DFT results

Q: What does r²SCAN+U+rVV10 give for nickel tellurite (space group Pnma)?
A: The calculated band gap is 2.89 eV.

Q: What does r²SCAN+rVV10 and r²SCAN give for HfTi$_{2}$S$_{6}$ (space group P$\bar{3}$1m)?
A: The electron Frohlich coupling is 1.17, the electron polaron binding is 43 meV, the electron polaron mass is 0.87 m_e and the mean longitudinal polar phonon is 37 meV.

Task: estimate the HSE06+D3 result for C$_{24}$H$_{18}$N$_{6}$ (space group P$\bar{1}$) (+1.2% (010) biaxial strain).
Answer: lattice constant a 6.985 Å, lattice constant b 8.500 Å, lattice constant c 9.584 Å, density 1.343 g/cm³, mean distance to the nearest neighbour 1.153 Å and shortest distance from H to its first shell of neighbours 1.018 Å
Measurements on C24H18N6 (P-1) find a = 6.899, b = 8.655, c = 9.67 Å (single crystal, 298 K, single-crystal X-ray diffraction, on the paper's own axes).

Task: estimate the WC result for infinite-layer LaNiO$_{2}$ (-3% (100) biaxial strain).
Answer: net magnetic moment 0.00 μB/atom

Q: What does r²SCAN shifted to the HSE06 gap give for thallium(I) thiocyanate (space group Pbcm)?
A: The onset of direct absorption at 1 per μm is 3.18 eV, the calculated onset above band gap is 0.50 eV, the onset of direct absorption at 10 per μm is 3.84 eV, the direct absorption at 589 nm is 0.00 per μm and the efficiency of an ideal solar cell 0.5 μm thick by direct absorption is 2.3 %.

Task: estimate the DFT (r2SCAN) result for Ca8AgN4 (space group I4/m).
Answer: mean Bader basin volume (Ag) 58.5 Å³, mean Bader basin volume (Ca) 15.9 Å³ and mean Bader basin volume (N) 22.3 Å³

Task: estimate the DFT (r2SCAN) result for K$_{4}$Be$_{3}$O$_{5}$ (space group C2/c).
Answer: elastic constant (C46) 6.7 GPa

Task: estimate the HSEsol+SOC result for the (110) surface of CaY$_{2}$Cu (space group P4/mmm) (9.9 Å thick).
Answer: work function 2.98 eV

Q: What does r²SCAN shifted to the HSE06 gap give for TlTiVO$_{6}$ (space group P4$_{2}$nm)?
A: The refractive index at long wavelengths is 2.75, the electronic permittivity is 7.57, the refractive index at 589 nm is 3.12, the birefringence at long wavelengths is 0.143, the birefringence at 589 nm is 0.329 and the onset of direct absorption at 1 per μm is 2.40 eV.

Task: estimate the r²SCAN+U result for KCoSbF$_{6}$ (space group P3).
Answer: electron mass (in the ab plane) 42 m_e and electron mass (along c) 7.3 m_e

Q: What does DFT (PBEsol) give for SrInAlTe$_{2}$Se$_{2}$ (space group Pnc2)?
A: The formation energy is -0.93 eV/atom.

Task: estimate the r²SCAN+U result for TaVO$_{4}$ (space group Pmm2).
Answer: bulk modulus 226 GPa

Task: estimate the r²SCAN+rVV10 result for K$_{4}$PtAs$_{2}$ (space group R$\bar{3}$m) (evaluated at temperature T = 300 K).
Answer: lattice thermal conductivity 0.93 W/(m K), isotopically pure lattice thermal conductivity 0.93 W/(m K), lattice thermal conductivity in 100 nm grains 0.74 W/(m K), lattice thermal diffusivity 0.80 mm²/s, isochoric heat capacity 1.15 MJ/(m³ K) and heat capacity weighted anharmonic linewidth percent of frequency 4.5

Q: What does r²SCAN+D3(BJ) give for PdPtSn$_{2}$S$_{8}$ (space group P$\bar{1}$) (+3.6% (100) biaxial strain)?
A: The energy relative to the unstrained cell is 29.25 meV/atom and the mean in-plane stress, positive in tension is 6.033 GPa.

Q: What does DFT (r2SCAN) give for Ag$_{6}$Ga$_{3}$Al$_{2}$ (space group R$\bar{3}$m)?
A: The elastic constant (C11) is 116 GPa, the elastic constant (C12) is 92.8 GPa, the elastic constant (C13) is 63.9 GPa, the elastic constant (C33) is 169 GPa, the elastic constant (C44) is 18.8 GPa and the elastic constant (C14) is 7.6 GPa.

Q: What does r²SCAN+U shifted to the HSE06 gap give for Ti11O18 (space group P1)?
A: The refractive index at 589 nm (at 16° from a) is 2.47, the refractive index at 589 nm (at 17° from b) is 2.60 and the refractive index at 589 nm (at 19° from c) is 2.91.

Task: estimate the r²SCAN+rVV10 result for TlCrHfSe$_{4}$ (space group P2/m).
Answer: mean Bader charge (Tl) 0.62 e, mean Bader charge (Cr) 1.26 e, mean Bader charge (Hf) 2.11 e and mean Bader charge (Se) -1.00 e

Q: What does DFT (r2SCAN) give for CaLaPd5Sb2 (space group P4/mmm)?
A: The quadrupole coupling size (La) is 19.4 MHz, the highest NQR line (La) is 4.16 MHz, the field gradient Vzz (Sb) is 21.3 ×10²¹ V/m², the field gradient's asymmetry (Sb) is 0.00, the quadrupole coupling size (Sb) is 279 MHz and the highest NQR line (Sb) is 83.8 MHz.

Q: What does r²SCAN+SOC give for holes in the valence band of lithium orthotellurate (space group R$\bar{3}$) (remark: The holes are so heavy that they may hop rather than move in bands, which the calculation assumes)?
A: The Seebeck coefficient at 900 K (doping 1e+18 per cm³) is 876 μV/K, the Seebeck coefficient at 900 K (doping 1e+19 per cm³) is 678 μV/K, the Seebeck coefficient at 900 K (doping 1e+20 per cm³) is 479 μV/K and the Seebeck coefficient at 900 K (doping 1e+21 per cm³) is 279 μV/K.

Task: estimate the r²SCAN+rVV10 result for Sc$_{4}$ZrSb$_{5}$ (space group Immm).
Answer: resistivity times mean free path along worst axis 52.6 ×10⁻¹⁶ Ω m²

Q: What does DFT (r2SCAN) give for Fe$_{2}$NiB (space group I$\bar{4}$)?
A: The lattice constant a is 8.541 Å, the lattice constant c is 4.234 Å, the density is 7.793 g/cm³, the mean distance to the nearest neighbour is 2.129 Å, the shortest distance from B to its first shell of neighbours is 2.112 Å and the longest distance from B to its first shell of neighbours is 2.233 Å.

Q: What does r²SCAN+rVV10 shifted to the HSE06 gap give for KNbOCl4 (space group C2)?
A: The refractive index at 589 nm (along b) is 1.93, the refractive index at 589 nm (at 47° from c) is 2.05 and the refractive index at 589 nm (at 29° from a) is 2.07.

Q: What does HSE06+D3 give for the point defect v$_\text{Se}^{0}$ in ordered W$_{0.25}$Mo$_{0.75}$Se$_{2}$ (space group P$\bar{6}$m2)?
A: The change of the net moment by a vacancy is 0.00 μB.

Q: What does DFT (r2SCAN) give for Ti$_{3}$NiPd$_{3}$As$_{4}$ (space group Pm)?
A: The states at the Fermi level per eV per atom of its element (Ti 3d) is 0.38, the states at the Fermi level per eV per atom of its element (Ni 3d) is 0.19, the states at the Fermi level per eV per atom of its element (Pd 4d) is 0.080, the states at the Fermi level per eV per atom of its element (As 4s) is 0.004 and the states at the Fermi level per eV per atom of its element (As 4p) is 0.073.

Task: estimate the DFT (r2SCAN) result for SrRhGa6 (space group P4/mmm).
Answer: field gradient Vzz (Sr) 3.37 ×10²¹ V/m², field gradient's asymmetry (Sr) 0.00, quadrupole coupling size (Sr) 24.8 MHz and highest NQR line (Sr) 4.14 MHz

Task: estimate the DFT (r2SCAN) result for behierite (tantalum borate).
Answer: Fröhlich coupling α of the electrons 3.81, Fröhlich coupling α of the holes 2.40, binding of the holes' large polaron 237.7 meV, mass of the holes' large polaron 3.257 mₑ, electronic permittivity behind the polarons 4.78 and static permittivity behind the polarons 14.3

Task: estimate the DFT (r2SCAN) result for CoZn$_{3}$ (space group P6$_{3}$/mmc).
Answer: formation energy -0.01 eV/atom

Task: estimate the revTPSS result for SrAu$_{2}$ (space group Fd$\bar{3}$m).
Answer: formation energy -0.50 eV/atom

Q: What does DFT (PBEsol) give for ordered Ga$_{0.5}$Al$_{0.5}$BN$_{2}$ (space group R3m) (remark: without LO-TO splitting)?
A: The highest zone-center phonon frequency is 1147 cm-1.

Task: estimate the DFT (r2SCAN) result for Ca$_{2}$Si$_{5}$N$_{8}$ (space group Cc).
Answer: volume 12.0 Å³/atom

Task: estimate the DFT (r2SCAN) result for Sc4RhPd3 (space group P4/mmm).
Answer: mean Bader charge (Sc) 1.59 e, mean Bader charge (Rh) -1.68 e and mean Bader charge (Pd) -1.56 e

Task: estimate the DFT (r2SCAN) result for VFe$_{4}$Pt$_{5}$ (space group P4/mmm).
Answer: sizes of spin moments (with spin-orbit coupling, V) 0.00 μB, sizes of spin moments (with spin-orbit coupling, Fe) 3.27 μB and net spin moment (with spin-orbit coupling) 0.00 μB per formula unit